Simulation summary

TiF4 (Pnma); r2SCAN+rVV10; energy above hull: 9 meV/atom; cohesive energy: 5.34 eV/atom; density: 3.07 g/cm³ [measured: cohesive energy = 5.06 eV per atom (heats of formation), density = 2.84 g/cm³ (powder, 283 K)]
Nb2AlB6 (P6/mmm, hexagonal); DFT (r2SCAN); mean Bader charge (Nb): 1.39 e; mean Bader charge (Al): 2.41 e; mean Bader charge (B): -0.86 e
KNdPdO3 (C2/m, monoclinic), CB electrons; r2SCAN + SOC (remark: The undoped crystal's own electrons and holes change the coefficient by 10 μV/K or more up to 10¹⁹ per cm³ at 900 K, and the second set's often at heavier doping and lower temperature too. Those values hang on the gap, and on giving electrons and holes the same relaxation time. r2SCAN usually makes a gap too narrow. In the DFT code and without spin-orbit coupling, HSE06 gives these bands a gap of 2.35 eV); Seebeck coefficient at 900 K (doping 1e+18 per cm³): -421 μV/K; Seebeck coefficient at 900 K (doping 1e+19 per cm³): -473 μV/K; Seebeck coefficient at 900 K (doping 1e+20 per cm³): -314 μV/K; Seebeck coefficient at 900 K (doping 1e+21 per cm³): -121 μV/K
tetragonal Zr2Ni(211)/cubic LiTl(110) junction; r2SCAN+rVV10; work of separation: 2.11 J/m²; shortest distance across: 2.55 Å; contact potential: 0.246 eV
ScMgAu6 (C2/m, monoclinic); DFT (r2SCAN); states at Fermi level with spin-orbit coupling: 0.39 per eV per atom
NaCd3O4 (Cmmm, orthorhombic); DFT (r2SCAN); magnetic moment: 0.1 μB/atom
Ge2As2S5 (P-3m1, trigonal); DFT (LDA); lowest optical phonon at the zone centre (negative if imaginary): -26.21 cm⁻¹
LaScGa2Al2 (P-3m1, trigonal); DFT (r2SCAN); field gradient Vzz (La): -4.82 ×10²¹ V/m²; field gradient's asymmetry (La): 0.00; quadrupole coupling size (La): 24.0 MHz; highest NQR line (La): 5.15 MHz; field gradient Vzz (Sc): -1.56 ×10²¹ V/m²; field gradient's asymmetry (Sc): 0.00
NiTa2O6 (P4_2/mnm, tetragonal); r2SCAN+rVV10; elongation of the equilibrium shape: 1.24; flatness of the equilibrium shape: 1; share of the equilibrium shape on its main form of face: 38 %; mean surface energy of the equilibrium shape: 1.544 J/m²; formation energy of a 5 nm particle: -2.599 eV per atom; sphericity of the equilibrium shape: 0.94
Y3C4 (P4/mnc, tetragonal), at a temperature of 300 K; DFT (r2SCAN) (remark: metallic, and in good metals electrons carry most of the heat; the lattice part leaves out scattering by electrons, so may be too high); lattice thermal conductivity: 3.5 W/(m K); isotopically pure lattice thermal conductivity: 3.5 W/(m K); lattice thermal conductivity in 100 nm grains: 2.4 W/(m K); lattice thermal diffusivity: 1.6 mm²/s; isochoric heat capacity: 2.11 MJ/(m³ K); heat capacity weighted anharmonic linewidth percent of frequency: 1.7
BiAsSe (Pnma, orthorhombic); DFT (LDA); calculated band gap: 0.0 eV
Ga3AlP2Sb2 (P3m1); DFT (r2SCAN); volume: 25 Å³/atom
Al3As2P (Imm2); MACE-MPA-0+D3(BJ) (machine-learned potential); volume: 22 Å³/atom
orthorhombic platinum dioxide (010)/monoclinic Y2MoO6(010) junction; r2SCAN+rVV10; work of separation: 2.58 J/m²; shortest distance across: 1.95 Å; interface dipole: 2.06 eV
Ca(HSeO4)2·H2O (P21/c); r2SCAN+rVV10; hole mass (normal to the bc plane): 2.7 m_e; hole mass (along b): 3.3 m_e
monteponite (CdO); DFT (r2SCAN) (remark: without LO-TO splitting); highest zone-center phonon: 264 cm-1 [measured: highest zone-centre phonon = 262 cm⁻¹ (rocksalt, infrared measurements)]
Sr6Zr2SnO10S2 (P-1); hybrid DFT (HSE06); calculated band gap: 3.9 eV
Ba3Bi2O8 (R-3m), holes; r2SCAN + SOC; Seebeck coefficient at 900 K (doping 1e+18 per cm³): 805 μV/K; Seebeck coefficient at 900 K (doping 1e+19 per cm³): 607 μV/K; Seebeck coefficient at 900 K (doping 1e+20 per cm³): 410 μV/K; Seebeck coefficient at 900 K (doping 1e+21 per cm³): 224 μV/K
LaAg2BiS4 (P2/m, monoclinic); HSE06 + SOC; undoped conductivity over relaxation time (600 K): 0.00027 ×10¹⁸ per Ω m s; undoped conductivity over relaxation time (900 K): 0.017 ×10¹⁸ per Ω m s
KBiMn2Cl8 (P-1, triclinic); r2SCAN+U+rVV10; energy above hull: 74 meV/atom; density: 3.28 g/cm³; formation energy with spin-orbit coupling: -1.485 eV/atom
TiTaAlC (P-6m2, hexagonal); DFT (r2SCAN); wavelength (dip in reflectance): 540 nm; reflectance (dip in reflectance): 41 %
KTlMgBr6 (P-31c, trigonal); r2SCAN+rVV10; formation energy: -1.3 eV/atom
HfZrTiNi3PdAs4 (Pm, monoclinic); DFT (r2SCAN); electrons per atom (filled shells, Ni 3d): 8.9; band centre from the Fermi level (filled shells, Ni 3d): -2.22 eV; electrons per atom (filled shells, Pd 4d): 9.1; band centre from the Fermi level (filled shells, Pd 4d): -4.22 eV; electrons per atom (filled shells, As 4s): 1.6; band centre from the Fermi level (filled shells, As 4s): -12.19 eV
Ag6GeO4(SeO4) (I4_1/amd, tetragonal); DFT (r2SCAN) (remark: without LO-TO splitting); highest zone-center phonon: 855 cm-1
ThPb (P4/mmm, tetragonal); hybrid DFT (HSE06); density of states within about 0.2 eV of the Fermi level: 0.289 states/eV per atom; mean Fermi velocity: 5.102 10⁵ m/s
TlBrCl4 (C2/c, monoclinic); r2SCAN+rVV10 shifted to the HSE06 gap; calculated onset above band gap: 0.29 eV; onset of direct absorption at 10 per μm: 3.20 eV; direct absorption at 589 nm: 0.00 per μm; efficiency of an ideal solar cell 0.5 μm thick by direct absorption: 4.8 %
KLa2CuSe4 (Cmcm, orthorhombic); r2SCAN+rVV10 shifted to the HSE06 gap; refractive index at long wavelengths: 2.47; electronic permittivity: 6.09; refractive index at 589 nm: 2.69; birefringence at long wavelengths: 0.123; birefringence at 589 nm: 0.158; onset of direct absorption at 1 per μm: 2.31 eV
TiAu4In (Pmmm, orthorhombic); DFT (r2SCAN); density: 14.7 g/cm³
Pm-3m TbHg(100) on Pnma SrCaGe(100); r2SCAN+rVV10; shortest distance across: 2.76 Å; interface dipole: 2.16 eV
KIrSi (P4/nmm, tetragonal); G0W0@r2SCAN; lifetime of electrons at 2 eV by G0W0: 8.2 fs; inelastic mean free path of electrons at 2 eV by G0W0: 3.6 nm; inelastic mean free path of electrons at 5 eV by G0W0: 0.6 nm; lifetime of holes at 2 eV by G0W0: 7.8 fs; inelastic mean free path of holes at 2 eV by G0W0: 2.44 nm
Sr2CaGa (P4/mmm, tetragonal); DFT (r2SCAN); states at the Fermi level per eV per atom of its element (Sr 4d): 0.57; states at the Fermi level per eV per atom of its element (Ca 3d): 0.61; states at the Fermi level per eV per atom of its element (Ga 4s): 0.042; states at the Fermi level per eV per atom of its element (Ga 4p): 0.64
KEu2I5 (P2_1/c, monoclinic); r2SCAN+rVV10; formation energy: -1.8 eV/atom